| compound | symmetry | theory | remark | result | lab value |
|---|---|---|---|---|---|
| Ta4VO4 | Cmmm | PBE | - | highest magnetic moment on any atom 0.56 μ_B; saturation magnetic polarisation Js 0.06 T; magnitude of the spin polarisation of the Fermi-level density of states 35 %; E(lowest non-FM order) − E(FM) 3 meV per magnetic atom | - |
| Cs2LiCu3F12 | R-3m | r2SCAN | - | highest magnetic moment on any atom 1.17 μ_B; saturation magnetic polarisation Js 0.00 T; E(lowest non-FM order) − E(FM) -95 meV per magnetic atom | - |
| Ce2Pd6Zn11 | R-3m | PBE | - | highest magnetic moment on any atom 0.84 μ_B; saturation magnetic polarisation Js 0.07 T; magnitude of the spin polarisation of the Fermi-level density of states 49 %; E(lowest non-FM order) − E(FM) 1 meV per magnetic atom | - |
| NaNiO2 | Imma | r²SCAN+U | the magnetic order is undecided | highest magnetic moment on any atom 1.56 μ_B; saturation magnetic polarisation Js 0.21 T; magnitude of the spin polarisation of the Fermi-level density of states 16 % | NaNiO2 (monoclinic Jahn-Teller distorted layered structure, C2/m): ordered moment = 1 μB (powder, for Ni, neutron diffraction) |
| FeCrSeO6 | P312 | r²SCAN+U | - | highest magnetic moment on any atom 4.04 μ_B; saturation magnetic polarisation Js 0.26 T; E(lowest non-FM order) − E(FM) -82.4 meV per magnetic atom | - |
| MnV2O5 | P-1 | PBE+U | - | highest magnetic moment on any atom 4.03 μ_B; saturation magnetic polarisation Js 0.93 T; E(lowest non-FM order) − E(FM) 14 meV per magnetic atom | - |
| Cr3AlB4 | Pmmm | r2SCAN | the magnetic order is undecided | highest magnetic moment on any atom 1.53 μ_B; saturation magnetic polarisation Js 0.00 T; magnitude of the spin polarisation of the Fermi-level density of states 0.0 %; E(lowest non-FM order) − E(FM) -1 meV per magnetic atom | - |
| CaMnCoGe2 | P4/mmm | PBE | - | highest magnetic moment on any atom 2.22 μ_B; saturation magnetic polarisation Js 0.00 T; magnitude of the spin polarisation of the Fermi-level density of states 0.0 %; E(lowest non-FM order) − E(FM) -10 meV per magnetic atom | - |
| CoF4 | R-3 | r²SCAN+U | - | highest magnetic moment on any atom 2.30 μ_B; saturation magnetic polarisation Js 0.54 T; E(lowest non-FM order) − E(FM) 8 meV per magnetic atom | - |
| Li2NiN | P6/mmm | r²SCAN+rVV10 | the magnetic order is undecided | highest magnetic moment on any atom 0.07 μ_B; saturation magnetic polarisation Js 0.02 T; magnitude of the spin polarisation of the Fermi-level density of states 4 %; E(lowest non-FM order) − E(FM) 0.2 meV per magnetic atom | - |
| Fe2Mo3O12 | R32 | r²SCAN+U | - | highest magnetic moment on any atom 4.02 μ_B; saturation magnetic polarisation Js 0.00 T; E(lowest non-FM order) − E(FM) -10 meV per magnetic atom | Fe2Mo3O12 (monoclinic, P21/c): ordered moment = 4.34 μB (for Fe, 2 K, average over the Fe sites, powder neutron diffraction) |
| BeUN2 | I-42d | PBE | - | highest magnetic moment on any atom 1.55 μ_B; saturation magnetic polarisation Js 0.53 T; magnitude of the spin polarisation of the Fermi-level density of states 100 %; E(lowest non-FM order) − E(FM) 69 meV per magnetic atom | - |
| YZrSe2 | R-3m | r2SCAN | - | highest magnetic moment on any atom 0.45 μ_B; saturation magnetic polarisation Js 0.00 T; magnitude of the spin polarisation of the Fermi-level density of states 0.0 %; E(lowest non-FM order) − E(FM) -8 meV per magnetic atom | - |
| EuTe | F-43m | r²SCAN+rVV10 | - | highest magnetic moment on any atom 6.91 μ_B; saturation magnetic polarisation Js 0.84 T; E(lowest non-FM order) − E(FM) 3 meV per magnetic atom | EuTe (NaCl type, Fm-3m): ordered moment = 6.94 μB (for Eu, extrapolated to 0 K) |
| MnGeO4 | P21/c | r²SCAN+U | - | highest magnetic moment on any atom 2.58 μ_B; saturation magnetic polarisation Js 0.00 T; E(lowest non-FM order) − E(FM) -19 meV per magnetic atom | - |
| TaVNi2Sn2 | P63/mmc | r2SCAN | - | highest magnetic moment on any atom 1.91 μ_B; saturation magnetic polarisation Js 0.27 T; magnitude of the spin polarisation of the Fermi-level density of states 31 %; E(lowest non-FM order) − E(FM) 70 meV per magnetic atom | - |
| CrFe2GaGe2 | Cmmm | r2SCAN | - | highest magnetic moment on any atom 2.26 μ_B; saturation magnetic polarisation Js 0.79 T; magnitude of the spin polarisation of the Fermi-level density of states 38 %; E(lowest non-FM order) − E(FM) 12.5 meV per magnetic atom | - |
| LaTiGe | P4/nmm | r2SCAN | - | highest magnetic moment on any atom 0.81 μ_B; magnitude of the spin polarisation of the Fermi-level density of states 21 % | - |
| U4P5S3 | I4mm | r2SCAN | the magnetic order is undecided | highest magnetic moment on any atom 2.37 μ_B; saturation magnetic polarisation Js 0.47 T; magnitude of the spin polarisation of the Fermi-level density of states 82 %; E(lowest non-FM order) − E(FM) 0.0 meV per magnetic atom | - |
| Ac2NiCoO6 | Fm-3m | r2SCAN | - | highest magnetic moment on any atom 1.43 μ_B; saturation magnetic polarisation Js 0.30 T; E(lowest non-FM order) − E(FM) 38.7 meV per magnetic atom | - |
| Ga3MoO6 | P21/m | r²SCAN+U | - | highest magnetic moment on any atom 1.69 μ_B; saturation magnetic polarisation Js 0.00 T; E(lowest non-FM order) − E(FM) -101 meV per magnetic atom | - |
| MnSb2O6 | P-31m | PBE | - | highest magnetic moment on any atom 4.24 μ_B; saturation magnetic polarisation Js 0.00 T; E(lowest non-FM order) − E(FM) -13 meV per magnetic atom | saturation moment per atom = 0.5444 μB (powder, in a saturating field, 2.4 K, pulsed-field magnetisation up to 25 T); MnSb2O6 (P321): ordered moment = 4.6 μB (for Mn, at 2.6 K, by neutron diffraction, on a powder) |
| CsKFe2O4 | P2221 | r2SCAN | - | highest magnetic moment on any atom 3.49 μ_B; saturation magnetic polarisation Js 0.00 T; E(lowest non-FM order) − E(FM) -464 meV per magnetic atom | - |
| SrRuPdAs2 | I-4m2 | r2SCAN | the magnetic order is undecided | highest magnetic moment on any atom 0.10 μ_B; saturation magnetic polarisation Js 0.02 T; magnitude of the spin polarisation of the Fermi-level density of states 18 %; E(lowest non-FM order) − E(FM) 0.0 meV per magnetic atom | - |
| NiTcF6 | Pn-3 | r²SCAN+U | - | highest magnetic moment on any atom 1.75 μ_B; saturation magnetic polarisation Js 0.11 T; E(lowest non-FM order) − E(FM) -9 meV per magnetic atom | - |
| BaSr3Nb2Mo2O12 | P-4 | r²SCAN+rVV10 | - | highest magnetic moment on any atom 1.33 μ_B; saturation magnetic polarisation Js 0.00 T; magnitude of the spin polarisation of the Fermi-level density of states 0.0 %; E(lowest non-FM order) − E(FM) -181.2 meV per magnetic atom | - |
| TiMn2Ni3Sb3 | Imm2 | r²SCAN+rVV10 | - | highest magnetic moment on any atom 4.00 μ_B; saturation magnetic polarisation Js 0.68 T; magnitude of the spin polarisation of the Fermi-level density of states 100 %; E(lowest non-FM order) − E(FM) 51 meV per magnetic atom | - |
| Fe6ZnGa | R-3m | r2SCAN | - | highest magnetic moment on any atom 2.88 μ_B; saturation magnetic polarisation Js 1.88 T; magnitude of the spin polarisation of the Fermi-level density of states 55 %; E(lowest non-FM order) − E(FM) 113 meV per magnetic atom | - |
| KFe4Sb12 | Im-3 | r2SCAN | - | highest magnetic moment on any atom 1.68 μ_B; saturation magnetic polarisation Js 0.00 T; magnitude of the spin polarisation of the Fermi-level density of states 0.0 %; E(lowest non-FM order) − E(FM) -53 meV per magnetic atom | - |
| Ba2AlUO6 | Fm-3m | r2SCAN | - | highest magnetic moment on any atom 0.88 μ_B; saturation magnetic polarisation Js 0.00 T; E(lowest non-FM order) − E(FM) 0.0 meV per magnetic atom | - |
| CaIrO4 | Fdd2 | r2SCAN | - | highest magnetic moment on any atom 0.89 μ_B; saturation magnetic polarisation Js 0.00 T; E(lowest non-FM order) − E(FM) -68.4 meV per magnetic atom | - |
| Li2FeO3 | C2/c | r²SCAN+U | - | highest magnetic moment on any atom 3.41 μ_B; saturation magnetic polarisation Js 0.00 T; E(lowest non-FM order) − E(FM) -14.5 meV per magnetic atom | - |